Zr6MoCl12 in No. 148 was studied in HSE06, where its calculated Eg^dir equals 1.38 eV.

Within r2SCAN+rVV10, CsLiTlI3 in No. 63 is found to have a calculated Eg^dir of 3.35 eV and a calculated band gap with SOC of 2.90 eV.

MgHf4TiCo5Sb5Te in No. 156 was studied in HSE06, where its calculated Eg^dir equals 0.86 eV.

In2IrO6 in No. 58 was studied in HSE06, where its calculated Eg^dir equals 1.74 eV.

Within revTPSS, BaFeSi4O10 in No. 130 is found to have a calculated Eg^dir of 1.72 eV.

NdVO4 in No. 141 was studied in GW (G0W0 from r2SCAN) (remark: 4f levels left out), where its calculated Eg^dir equals 5.25 eV, its quasiparticle weight at the valence band maximum equals 0.75 and its quasi-particle pole strength at the conduction band bottom equals 0.77. When it is measured, the optical gap is 3.72 eV (zircon, single crystal, 298 K, direct, optical absorption).

Within HSE06, C24H30Cl4N4O2 in No. 2 is found to have a calculated Eg^dir of 3.63 eV and a calculated band gap with SOC of 3.60 eV.

RbTlI2Br2 in No. 52 was studied in HSE06, where its calculated Eg^dir equals 2.60 eV, its crystal density equals 4.17 g/cm³ and its energy relative to the most stable decomposition products equals 5 meV/atom.

MgSc2O4 in No. 227 was studied in r2SCAN, where its calculated Eg^dir equals 4.46 eV.

ZnFeRhO4 in No. 74 was studied in r2SCAN+U, where its calculated Eg^dir equals 1.16 eV.

C4H12O10Sr in P-1 was studied in HSE06, where its calculated Eg^dir equals 6.23 eV and its calculated band gap with SOC equals 6.13 eV.

Within HSE06, Mg2Al4ZrSiN8 in No. 1 is found to have a calculated Eg^dir of 4.73 eV and a calculated band gap with SOC of 4.48 eV.

LaScRuO6 in No. 149 was studied in HSE06, where its calculated Eg^dir equals 0.87 eV.

Within HSE06, K2PbBe2F8 in No. 166 is found to have a calculated Eg^dir of 7.22 eV, a calculated band gap with SOC of 6.45 eV and a calculated Eg^dir (with SOC) of 6.55 eV.

ZnIn2HfN4 in Pmn21 was studied in r2SCAN+rVV10, where its calculated Eg^dir equals 2.01 eV.

Within HSE06, Cd2SnSiP4 in No. 82 is found to have a calculated Eg^dir of 1.96 eV and a calculated band gap with SOC of 1.95 eV.

Sr2SiS4 in No. 4 was studied in r2SCANh, where its calculated Eg^dir equals 4.33 eV and its crystal density equals 3.19 g/cm³. In the lab, Sr2SiS4 (P21/m) shows an optical gap of 4.35 eV (roughly, the onset of absorption, at an unstated temperature, by diffuse reflectance, on a powder). In the lab, Sr2SiS4 (monoclinic, P21/m) shows a density of 3.23 g/cm³ (X-ray density).

wurtzite-stannite Ag2HgGeS4 was studied in HSE06, where its calculated Eg^dir equals 1.35 eV, its calculated band gap with SOC equals 1.34 eV, its crystal density equals 5.48 g/cm³ and its energy relative to the most stable decomposition products equals -12 meV/atom. In experiments on Ag2HgGeS4 (orthorhombic), the density is 5.629 g/cm³ (X-ray density).

Sr6Sb2O11 in No. 1 was studied in HSE06, where its calculated Eg^dir equals 4.38 eV, its calculated band gap with SOC equals 4.31 eV and its calculated Eg^dir (with SOC) equals 4.38 eV.

Ce2PH2I in No. 164 was studied in r2SCAN, where its calculated Eg^dir equals 0.55 eV and its calculated band gap with SOC equals 0.50 eV.

NaAcPo2 in No. 166 was studied in HSE06, where its calculated Eg^dir equals 2.29 eV, its calculated band gap with SOC equals 1.18 eV and its calculated Eg^dir (with SOC) equals 1.54 eV.

Na4SeO5 in No. 2 was studied in HSE06, where its calculated Eg^dir equals 3.44 eV and its calculated band gap with SOC equals 3.39 eV.

Within HSE06, SrCuCo2F8 in No. 65 is found to have a calculated Eg^dir of 3.42 eV.

Within HSE06, NiV5S8 in F-43m is found to have a calculated Eg^dir of 1.12 eV.